First-principles data

cesium barium tantalum sulfide (CsBaTa$_2$S$_6$) (No. 8) | GGA-PBEsol | total magnetic moment per atom: 0.00 μB/atom
radium bismuth copper sulfide (RaBiCuS$_3$) (No. 63) | r2SCAN meta-GGA | ΔE$_f$: -1.05 eV/atom
Mg5Cd (P-62m) | GGA-PBEsol | bulk modulus K: 42 GPa
AgAuBr4 (P21/c) | rev-vdW-DF2 | mass per unit volume: 6.29 g/cm3 | energy relative to the most stable decomposition products: 29 meV/atom
PbSn4Te5 (I4/mmm) | DFT-LDA | calculated HOMO-LUMO gap: 0.086 eV
TaAs (I41md) | r2SCAN meta-GGA | ΔE$_f$: -0.64 eV/atom
scheelite-type MoSrO$_4$ (No. 88) | PET-OMAD-S (machine-learned potential) | G$_{Hill}$: 32.34 GPa | aggregate Young's modulus Y (VRH): 83.96 GPa | C$_{11}$: 115.9 GPa | C$_{12}$: 60.39 GPa | C$_{13}$: 44.04 GPa | C$_{33}$: 99.96 GPa; vs experiment: shear modulus = 33.4 GPa (Hill average from single-crystal elastic constants, ultrasonic pulse), Young's modulus = 87 GPa, C11 = 119 GPa (ultrasound velocities), C12 = 59.9 GPa (tetragonal), C13 = 48 GPa (tetragonal, single crystal, 298 K), C33 = 104 GPa (ultrasound velocities)
silver rhodium oxide (AgRhO$_2$) (No. 166), on the lattice of NaRhO2 | GGA-PBE (remark: doubtful: the gap is so narrow that the bands may be inverted) | electron band mass: 0.58 m_0